Computed values

* Cs3PbPu2O9 (Cm): DFT (r2SCAN) calculated energy band gap 0.9 eV
* Al4 Au1 Ni1 Pd2 (#166): DFT (r2SCAN) ρλ along the worst axis 10.2 ×10⁻¹⁶ Ω m²
* CaCu5-type LaNi5: r2SCAN+D3 ΔHf -0.2 eV/atom; vs experimental value: formation enthalpy -158.9 kJ/mol (CaCu5 type)
* AuCu3-type GdSn3: HSE12s (remark: not the ground state) magnetic moment 1.8 μB per atom
* Ir2 Ti3 Zn2 (#65): DFT (r2SCAN) DOS(EF) (with SOC) 0.69 per eV per atom, cohesive energy per atom with spin-orbit coupling (SOC) 4.81 eV/atom
* CaV0.5Sc1.5O4 (P21/c), random alloy: r2SCAN+U average first-neighbour V–O interatomic distance 2.07 Å, average first-neighbour Sc–O interatomic distance 2.12 Å
* Cr2 Na2 Se6 Ti1 (#12): DFT (r2SCAN) dNN(Cr–Se) 2.55 Å, dNN(Ti–Se) 2.57 Å, dNN(Na–Se) 2.96 Å
* Ba3O2Br2 (C2/m): r2SCAN+rVV10 shifted to the HSE06 gap refractive index n for 589 nm light polarised nearly normal to the b–c plane 1.83, refractive index along the b axis at 589 nm 1.87, refractive index n for 589 nm light polarised at 9° to the c axis 1.87
* Br6 Na2 Sn1 (#162): r2SCAN+rVV10 shifted to the HSE06 gap n∞ 1.85, high-frequency dielectric constant 3.42, 589 nm refractive index 1.91, double refraction at long wavelengths 0.010, double refraction for 589 nm light 0.008, Abbe no. 16
* Al5 Cu4 Rh1 (#12), +4.5% (010) biaxial strain: r2SCAN+rVV10 electronic density of states near the Fermi level (within about 0.2 eV) 0.277 states/eV per atom, strain energy per atom 42.28 meV atom⁻¹, average in-plane stress (tensile positive) 9.556 GPa
* NaTbP2S6 (P-1): r2SCAN shifted to the HSE06 gap (remark: 4f levels left out) direct absorption edge (α = 1 μm⁻¹) 3.76 eV, calculated absorption onset relative to the band gap 0.19 eV, direct absorption edge (α = 10 μm⁻¹) 4.20 eV, direct optical absorption coefficient α at λ = 589 nm 0.00 per μm, photovoltaic efficiency limit of a 0.5 μm film from direct optical transitions 0.5 %
* Ni6 Pd1 Pt1 (#164), SL with (m, n) = (2, 2): EAM (force field) volume per atom 12 Å3/atom
* K1 Na1 S1 (#62): DFT (r2SCAN) aa component of the lattice thermal conductivity tensor at room temperature (BTE with r2SCAN force constants) 1.86 W m-1 K-1, r2SCAN lattice thermal conductivity κL in the b direction at room temperature from the phonon Boltzmann equation 2.35 W m-1 K-1, lattice thermal conductivity κL in the c direction at room temperature from the phonon BTE with the r2SCAN functional 1.92 W m-1 K-1, MFP below which phonons contribute 50% of κ_lat at room temperature (r²SCAN, BTE) 11.9 nm, mean κ_lat at room temperature with no phonon–isotope scattering (r2SCAN phonon BTE) 2.05 W m-1 K-1, Γ_4ph/Γ_total of heat-carrying phonons at room temperature (r2SCAN, BTE) 11.0 %
* Co1 F4 Tl1 (#15): r2SCAN+U shifted to the HSE06 gap refractive index n for 589 nm light polarised at 11° to the c axis 1.91, refractive index along the b axis at 589 nm 1.93, refractive index at 589 nm in a direction 10° from the a axis 2.06
* delafossite CuAlO2 (#166), [0001] axis strained uniaxially by +1%: DFT (PBEsol) strain energy per atom 1.499 meV atom⁻¹, uniaxial stress σ (positive in tension) 5.199 GPa
* BaPtCm2O5 (P4/mbm): DFT (r2SCAN) Ba 5p orbital occupancy per atom 5.9, occupied Ba 5p band center relative to the valence band maximum -12.04 eV, Pt 5d orbital occupancy per atom 8.3, occupied Pt 5d band center relative to the valence band maximum -2.57 eV, Cm 6d orbital occupancy per atom 1.2, mean energy of filled Cm 6d states referenced to the top of the valence band -3.43 eV
* Pd3 Th1(1 1 1) (#221), sites: 2: RPA, on RPBE's structures adsorption energy ΔE_ads of H at the random-phase approximation (RPA) level -0.51 eV, RPA adsorption energy of CO -0.51 eV, ΔE_H* − ΔE_CO* at the RPA level 0.01 eV
* lacunar spinel GaTa4Se8: DFT (r2SCAN) volume per atom 22 Å3/atom; vs experimental value: volume 21.37 Å³/atom (293 K, diffraction)
* Ba1 Ni1 Zn1 (#187): SG4 (remark: without LO-TO splitting) ω_max(Γ) 188 cm^-1
* Cu3 Se4 Si1 (#121): DFT (r2SCAN) ΔHf -0.4 eV/atom
* F8 Ta1 Tl1 (#38): DFT (r2SCAN) (remark: doubtful: two programs disagree under PBEsol) 193 nm refractive index 1.733, imaginary refractive index (193 nm) 0.312
* Ga1 Ni4 Ta1 (#12): DFT (r2SCAN) ρλ along the worst axis 22.4 ×10⁻¹⁶ Ω m²
* As1 Ca2 N1 Zn1 (#11): DFT (r2SCAN) dE_g/dP -13.7 meV/GPa, calculated volume deformation potential of the band gap aV 0.87 eV, calculated volume deformation potential of the minimum direct band gap -4.29 eV, inverse volume compressibility 63.4 GPa
* Ti1 Y8 (#139): optPBE-vdW electronic density of states near the Fermi level (within about 0.2 eV) 1.579 states/eV per atom
* Ir3Ni3Ge2Si (P-62m): DFT (PBEsol) lowest zone-center optical phonon frequency (negative if imaginary) 53.85 cm^-1
* Mo3 Se2 Te6 W1 (#187): r2SCAN + SOC (remark: The undoped crystal's own electrons and holes change the coefficient by 10 μV/K or more up to 10¹⁹ per cm³ at 600 K and up to 10²⁰ at 900 K, and the second set's often at heavier doping and lower temperature too. Those values, of which some even have their sign reversed, hang on the gap, and on giving electrons and holes the same relaxation time. r2SCAN usually makes a gap too narrow) relaxation-time-normalized electrical conductivity of the undoped crystal parallel to the a axis at room temperature 0.0011 ×10¹⁸ per Ω m s, relaxation-time-normalized electrical conductivity of the undoped crystal parallel to the a axis at 600 K 0.16 ×10¹⁸ per Ω m s, relaxation-time-normalized electrical conductivity of the undoped crystal parallel to the a axis at 900 K 1.0 ×10¹⁸ per Ω m s
* Ba1 F6 Mo1 (#148): DFT (PBEsol) volume per atom 23 Å3/atom
* amorphous Sb35Ge17Se48: r2SCAN+rVV10 (remark: a learned potential made the glass) harmonic phonon specific heat at 100 K 0.200 J g⁻¹ K⁻¹, harmonic phonon specific heat at 150 K 0.232 J g⁻¹ K⁻¹, harmonic phonon specific heat at 200 K 0.246 J g⁻¹ K⁻¹, harmonic phonon specific heat at 250 K 0.254 J g⁻¹ K⁻¹, harmonic phonon specific heat at room temperature 0.258 J g⁻¹ K⁻¹, harmonic phonon specific heat at 400 K 0.262 J g⁻¹ K⁻¹
* La1 O6 Sr2 W1 (#12): r2SCAN+U second-order elastic constant C44 59.4 GPa, second-order elastic constant C55 63.8 GPa, second-order elastic constant C66 19.4 GPa, second-order elastic constant C15 12.5 GPa, second-order elastic constant C25 -17.1 GPa, second-order elastic constant C35 -24.3 GPa
* Ge7 Si25 (#1), electron carriers: HSE06 + SOC Seebeck coefficient α for a doping density of 1e+18/cm³ at 900 K -614 uV/K, Seebeck coefficient α for a doping density of 1e+19/cm³ at 900 K -447 uV/K, Seebeck coefficient α for a doping density of 1e+20/cm³ at 900 K -255 uV/K, Seebeck coefficient α for a doping density of 1e+21/cm³ at 900 K -98 uV/K
* Mg2ZnS3 (Cc), N on S's site, site 4a at 0.38 0.24 0.62, in the growth that favours it most: r2SCAN with HSE06 band edges (remark: further charges may be stable) formation energy ΔEf with the Fermi level at the center of the bandgap 1.81 eV
* Br6 Cd1 Tl3 (#14): r2SCAN+rVV10 Tl 6s orbital occupancy per atom 1.8, mean energy of the filled thallium 6s states measured from the Fermi level -4.16 eV, Tl 6p orbital occupancy per atom 0.9, Cd 4d orbital occupancy per atom 10, mean energy of the filled cadmium 4d states measured from the Fermi level -8.24 eV, Br 4p orbital occupancy per atom 5.4